Simulation summary

Calculations on fluorite-type LuH2 (space group Fm-3m) (+2.25% biaxial strain in the (001) plane) with DFT-r2SCAN (remark: without LO-TO splitting) yield a highest optical phonon frequency at Γ of 1201 cm-1. In the lab, unstrained LuH2 (Fm-3m) shows a highest zone-centre phonon of 1200 cm⁻¹ (powder, Raman spectroscopy).

With DFT-r2SCAN, we obtain for Au1 K1 S2 (space group P4/mbm, no. 127) (remark: without LO-TO splitting) a highest optical phonon frequency at Γ of 331 cm-1.

Calculations on Al1 Ga2 P3 (space group P3m1, no. 156) with DFT-PBEsol (remark: without LO-TO splitting) yield a highest optical phonon frequency at Γ of 439 cm-1.

With DFT-r2SCAN, we obtain for lead fluoride (PbF$_2$) (space group Amm2, no. 38) (remark: without LO-TO splitting) a highest optical phonon frequency at Γ of 357 cm-1. When PbF2 (Fm-3m) is measured, the highest zone-centre phonon is 257 cm⁻¹ (300 K, Raman scattering).

Calculations on Ac2MgZrO6 (space group P21/c) with DFT-PBEsol (remark: without LO-TO splitting) yield a highest optical phonon frequency at Γ of 748 cm-1.

Calculations on rock-salt lithium fluoride with DFT-PBEsol (remark: without LO-TO splitting) yield a highest optical phonon frequency at Γ of 315 cm-1. In the lab, it shows a highest zone-centre phonon of 305.2 cm⁻¹.

With RPBE, we obtain for B2 CoGa (constrained to the CoAl lattice) (remark: without LO-TO splitting) a highest optical phonon frequency at Γ of 240 cm-1.

Calculations on Mg1 Pb2 S2 Se1 (space group I4/mmm, no. 139) with PET-OMAD-S (machine-learned potential) (remark: without LO-TO splitting) yield a highest optical phonon frequency at Γ of 264 cm-1.

With DFT-r2SCAN, we obtain for α′-Ag$_3$In (-1.5% biaxial strain parallel to (001), zero out-of-plane strain) (remark: without LO-TO splitting) a highest optical phonon frequency at Γ of 161 cm-1.

With DFT-PBE, we obtain for AlB2-type tantalum diboride (space group P6/mmm, no. 191) (at 3 GPa) (remark: without LO-TO splitting) a highest optical phonon frequency at Γ of 803 cm-1.

Calculations on D022 titanium trialuminide (+0.75% (001) biaxial strain) with DFT-PBE (remark: without LO-TO splitting) yield a highest optical phonon frequency at Γ of 333 cm-1.

Calculations on rhombohedral BiFeO3 (space group R3c) with PBE+U (remark: without LO-TO splitting) yield a highest optical phonon frequency at Γ of 595 cm-1. Measurements on it find a highest zone-centre phonon of 598.84 cm⁻¹ (R3c, E mode, highest Raman-active mode).